First-principles data

InVO4 in Cmcm
functional: revPBE+D3
rigidity modulus μ of the isotropic aggregate: 41.1 GPa
Young's modulus of a randomly oriented polycrystal: 105 GPa
isotropic Poisson ratio ν: 0.274
elastic stiffness constant C11: 195 GPa
elastic stiffness constant C12: 59.8 GPa
elastic stiffness constant C13: 68.0 GPa

alpha-GaAsO₄
functional: rVV10
rigidity modulus μ of the isotropic aggregate: 19.9 GPa
Young's modulus of a randomly oriented polycrystal: 50.7 GPa
isotropic Poisson ratio ν: 0.277
elastic stiffness constant C11: 53.3 GPa
elastic stiffness constant C12: 23.8 GPa
elastic stiffness constant C13: 25.5 GPa
expt.: C11 = 59.32 GPa (single crystal, Brillouin spectroscopy), C12 = 21.1 GPa (single crystal, Brillouin spectroscopy)

211 MAX phase Nb₂AlC
functional: PBE0
rigidity modulus μ of the isotropic aggregate: 131 GPa
Young's modulus of a randomly oriented polycrystal: 316 GPa
isotropic Poisson ratio ν: 0.208
elastic stiffness constant C11: 337 GPa
elastic stiffness constant C12: 85.9 GPa
elastic stiffness constant C13: 113 GPa
expt.: shear modulus = 117 GPa, Young's modulus = 286 GPa (polycrystal, ultrasonic speeds of sound), Poisson's ratio = 0.21

tetragonal CsPb₂Br₅
functional: vdW-DF2
rigidity modulus μ of the isotropic aggregate: 7.86 GPa
Young's modulus of a randomly oriented polycrystal: 20.1 GPa
isotropic Poisson ratio ν: 0.278
elastic stiffness constant C11: 28.0 GPa
elastic stiffness constant C12: 19.6 GPa
elastic stiffness constant C13: 8.1 GPa

Pb in No. 225
functional: rVV10
rigidity modulus μ of the isotropic aggregate: 11.2 GPa
Young's modulus of a randomly oriented polycrystal: 30.8 GPa
isotropic Poisson ratio ν: 0.375
elastic stiffness constant C11: 48.9 GPa
elastic stiffness constant C12: 37.4 GPa
elastic stiffness constant C13: 37.4 GPa
expt.: shear modulus = 5.4 GPa (approximate), Young's modulus = 16 GPa, Poisson's ratio = 0.45 (fcc), C11 = 48.3 GPa (fcc, single crystal, 298 K), C12 = 39.2 GPa (fcc)

perovskite KZnF₃
functional: MS2
rigidity modulus μ of the isotropic aggregate: 38.2 GPa
Young's modulus of a randomly oriented polycrystal: 99.2 GPa
isotropic Poisson ratio ν: 0.299
elastic stiffness constant C11: 139 GPa
elastic stiffness constant C12: 54.3 GPa
elastic stiffness constant C13: 54.3 GPa
expt.: shear modulus = 39.2 GPa (perovskite, 295 K, Hill average of measured single-crystal constants, ultrasonic pulse), Poisson's ratio = 0.289 (cubic perovskite, 295 K, Hill average of measured single-crystal elastic constants, ultrasonic pulse), C11 = 134.5 GPa, C12 = 52.7 GPa

rocksalt VN in No. 225
functional: r²SCANh
rigidity modulus μ of the isotropic aggregate: 180 GPa
Young's modulus of a randomly oriented polycrystal: 442 GPa
isotropic Poisson ratio ν: 0.227
expt.: shear modulus = 142 GPa (NaCl type), Young's modulus = 357 GPa (NaCl type); VN (Fm-3m): Poisson's ratio = 0.256 (film, VRH average of measured elastic constants)

pyrochlore Y₂Ti₂O₇
functional: r²SCAN0
rigidity modulus μ of the isotropic aggregate: 120 GPa
Young's modulus of a randomly oriented polycrystal: 305 GPa
isotropic Poisson ratio ν: 0.268
elastic stiffness constant C11: 390 GPa
elastic stiffness constant C12: 133 GPa
elastic stiffness constant C13: 133 GPa
expt.: C11 = 329.5 GPa (single crystal, resonant ultrasound spectroscopy)

Al
functional: LAK
rigidity modulus μ of the isotropic aggregate: 47.3 GPa
Young's modulus of a randomly oriented polycrystal: 122 GPa
isotropic Poisson ratio ν: 0.291
elastic stiffness constant C11: 153 GPa
elastic stiffness constant C12: 69.2 GPa
elastic stiffness constant C13: 69.2 GPa
expt.: shear modulus = 26.1 GPa (293 K), Young's modulus = 70 GPa (bulk), Poisson's ratio = 0.33 (fcc), C11 = 106.8 GPa (fcc, single crystal), C12 = 60.8 GPa (fcc, single crystal)

Mn₃O₄ in No. 141
functional: r²SCAN+U
rigidity modulus μ of the isotropic aggregate: 49.7 GPa
Young's modulus of a randomly oriented polycrystal: 134 GPa
isotropic Poisson ratio ν: 0.343
elastic stiffness constant C11: 270 GPa
elastic stiffness constant C12: 84.1 GPa
elastic stiffness constant C13: 106 GPa

Mn2SiO4 in Pnma
functional: PBE+U
rigidity modulus μ of the isotropic aggregate: 46.1 GPa
Young's modulus of a randomly oriented polycrystal: 122 GPa
isotropic Poisson ratio ν: 0.320
elastic stiffness constant C11: 147 GPa
elastic stiffness constant C12: 80.7 GPa
elastic stiffness constant C13: 75.0 GPa
expt.: shear modulus = 54 GPa (olivine, single crystal, 298 K, isotropic average), Poisson's ratio = 0.315 (300 K, isotropic, derived from measured elastic moduli)

YAlO₃ perovskite
functional: SCAN
rigidity modulus μ of the isotropic aggregate: 127 GPa
Young's modulus of a randomly oriented polycrystal: 317 GPa
isotropic Poisson ratio ν: 0.251
elastic stiffness constant C11: 312 GPa
elastic stiffness constant C12: 139 GPa
elastic stiffness constant C13: 135 GPa

rhombohedral Sb₂Te₃
functional: vdW-DF3-opt2
rigidity modulus μ of the isotropic aggregate: 22.8 GPa
Young's modulus of a randomly oriented polycrystal: 56.6 GPa
isotropic Poisson ratio ν: 0.239
elastic stiffness constant C11: 76.2 GPa
elastic stiffness constant C12: 18.3 GPa
elastic stiffness constant C13: 24.9 GPa
expt.: shear modulus = 18 GPa (polycrystal, 300 K, resonant ultrasound), Young's modulus = 45 GPa (polycrystal, 300 K, resonant ultrasound)

DyVO₄ in No. 141
functional: hybrid DFT (HSE06)
rigidity modulus μ of the isotropic aggregate: 54.7 GPa
Young's modulus of a randomly oriented polycrystal: 145 GPa
isotropic Poisson ratio ν: 0.328
elastic stiffness constant C11: 252 GPa
elastic stiffness constant C12: 47.3 GPa
elastic stiffness constant C13: 89.3 GPa
expt.: C11 = 242 GPa, C12 = 50 GPa

brucite (Mg(OH)₂)
functional: LAK
rigidity modulus μ of the isotropic aggregate: 42.7 GPa
Young's modulus of a randomly oriented polycrystal: 103 GPa
isotropic Poisson ratio ν: 0.203
elastic stiffness constant C11: 176 GPa
elastic stiffness constant C12: 49.6 GPa
elastic stiffness constant C13: 16.2 GPa
expt.: shear modulus = 35.8 GPa (Brillouin elastic constants), C11 = 156.7 GPa (brucite, trigonal, single crystal, 300 K, Brillouin scattering), C12 = 44.4 GPa (brucite (CdI2-type, trigonal), single crystal, 300 K, Brillouin spectroscopy), C13 = 12 GPa (brucite, trigonal, single crystal, 300 K, Brillouin scattering)

cubic NiO
functional: HSEsol
rigidity modulus μ of the isotropic aggregate: 113 GPa
Young's modulus of a randomly oriented polycrystal: 293 GPa
isotropic Poisson ratio ν: 0.290
elastic stiffness constant C11: 435 GPa
elastic stiffness constant C12: 130 GPa
elastic stiffness constant C13: 130 GPa
expt.: shear modulus = 90.77 GPa (single crystal, 298 K), Young's modulus = 231.9 GPa (single crystal, 298 K), Poisson's ratio = 0.28 (single crystal, 298 K), C11 = 334 GPa (read from graph), C12 = 125 GPa